With r2SCAN+rVV10, we obtain for NbMo2Te4Se2 (R3m, no. 160) a formation energy of -0.5 eV per atom. With r2SCAN+U, we obtain for BaNdMn2O5 (P4/mmm) an electrons per atom (filled shells, O 2p) of 5.1 and a band centre from the Fermi level (filled shells, O 2p) of -3.87 eV. Calculations on CaZnFe(AsO4)2(O2) (P-1, no. 2) with r2SCAN+U yield a quadrupole coupling size (As) of 73.5 MHz and a highest NQR line (As) of 40.8 MHz. Calculations on Li2EuSiO4 (P3_121, no. 152) with r2SCAN meta-GGA yield a rms displacement at 298 K (Li, c) of 0.100 Å, a rms displacement at 298 K (Li, perpendicular to c) of 0.100 Å, a rms displacement at 298 K (Eu, c) of 0.075 Å, a rms displacement at 298 K (Eu, perpendicular to c) of 0.078 Å, a rms displacement at 298 K (Si, c) of 0.064 Å and a rms displacement at 298 K (Si, perpendicular to c) of 0.064 Å. Calculations on CsCuCrCl6 (C2, no. 5) with r2SCAN+U+rVV10 yield an electron mass (along b) of 8.7 m_e. Calculations on SrPd3Ag9 (C2/m, no. 12) with r2SCAN meta-GGA yield a colour CIELAB (L*) of 80, a colour CIELAB (a*) of 3, a colour CIELAB (b*) of 7 and a colour CIELAB (C*) of 8. With HSE06+SOC, we obtain for valence-band holes in LaCuZnP2 (P3m1, no. 156) a highest power factor over relaxation time (with a coefficient of at least 100 microvolt per K, 300 K) of 6.5 ×10¹⁰ W/(m K² s) and a highest power factor over relaxation time (with a coefficient of at least 100 microvolt per K, 600 K) of 29 ×10¹⁰ W/(m K² s). With r2SCAN+rVV10, we obtain for glassy Si37B18C5H40 (at.%, density 2.195 g/cm³) (remark: a learned potential made the glass; the alloy has partly unmixed; this method failed its lab check; its conductivities tend to be low) a Allen-Feldman thermal conductivity at 300 K of 0.615 W/(m K) and a thermal diffusivity at 300 K of 0.291 mm²/s. Calculations on a self-trapped hole (STH) in Sr3Mg2Cu2As4 (P-3m1, no. 164) with r2SCAN meta-GGA (remark: no self-trapped carrier was found) yield a trapping energy of 0.00 eV. With r2SCAN meta-GGA, we obtain for W2N3 (P-31m, no. 162) a density of 11.99 g/cm³, a cohesive energy of 6.22 eV/atom and a states at Fermi level of 0.266 per eV per atom. Calculations on HfV3C2As2 (P3m1, no. 156) with r2SCAN meta-GGA yield a resistivity times mean free path along worst axis of 21.9 ×10⁻¹⁶ Ω m². Experiment gives Cu4O3 (I41/amd) an ordered moment of 0.46 μB (for Cu, on Cu²⁺, the only magnetic site, by neutron diffraction, on a natural single crystal). Calculations on paramelaconite (Cu4O3) (+0.75% uniaxial strain along [100]) with HSE06 hybrid DFT yield a largest spin moment on one atom of 0.725 μB. With r2SCAN meta-GGA, we obtain for ScCo3Al2 (P-3m1, no. 164) a bulk modulus of 134 GPa. With r2SCAN+rVV10, we obtain for P2/c ScNbO4(110) on F-43m LiAlGe(110) a work of separation of 0.995 J/m², a shortest distance across of 1.78 Å and an interface dipole of -0.648 eV. Calculations on RhSbO4 (Cmmm) with r2SCAN meta-GGA yield a formation energy of -1.3 eV per atom. With r2SCAN+rVV10, we obtain for C12H15F3N4O2Sn (P-1, no. 2) a mean Bader charge (Sn) of 2.69 e, a mean Bader charge (C) of 0.36 e, a mean Bader charge (O) of -1.24 e, a mean Bader charge (N) of -0.88 e, a mean Bader charge (H) of 0.09 e and a mean Bader charge (F) of -0.76 e.